Table 7. Electron affinity of some elements
Element	EA (kJ/mol)
zirconium (Zr)	42
lithium (Li)	60
astatine (At)	233
rubidium (Rb)	47
cadmium (Cd)	unbound
xenon (Xe)	unbound
argon (Ar)	unbound
strontium (Sr)	5.0
scandium (Sc)	17
barium (Ba)	14